CSb2Sc6 in Fm-3m by r²SCAN → ⟨V_Bader⟩(Sc) 14.4 Å3, ⟨V_Bader⟩(C) 17.4 Å3, ⟨V_Bader⟩(Sb) 39.8 Å3
ordered In0.5Ga0.5P in R3m, R3m configuration, 12% heteroatomic pairs by PET-MAD-S 1.6+D3(BJ) (machine-learned potential) → mean atomic volume 23 Å³/atom
BiNd3S8Tl4 in R-3m by r²SCAN+rVV10 (remark: 4f levels left out) → energy above the convex hull 2 meV/atom, ρ_calc 6.49 g/cm3, SOC-corrected formation energy -1.333 eV per atom
InNaTe2 in I4/mcm by HSE06+D3 → unit-cell edge length a 8.039 angstrom, cell length c 7.059 angstrom; vs measured: a = 8.33 Å
Ba2CoO6Ta in I4/mmm by r²SCAN+U → electron effective mass mn* (density of states) 9.1 m_0, NC (300 K) 6.9e+20 cm^-3, separation between the lowest conduction band and the next one of the same spin 0.00 eV, effective mass of holes 1.4 m_0, hole DOS mass mdh 2.0 m_0, effective DOS Nv (T = 300 K) 7.3e+19 cm^-3
AuCuGa2O4 in P-6m2 by HSE → electronic contribution to the dielectric constant 5.77, refractive index n 2.40, birefringence δ 0.373, normal-incidence reflectivity from ε∞ 0.170, high-frequency polarizability α∞ 13.4 Å³ per formula unit
Br5CdLiRb2 in Cmc2_1 by r²SCAN+rVV10 → energy above the convex hull 17 meV/atom, cohesive energy of the solid 2.96 eV per atom, ρ_calc 4.05 g/cm3
Ti5MoGa2 in P-4m2 by r²SCAN → real part of the relative permittivity at 633 nm -4.1, imaginary part of the dielectric function at 633 nm 25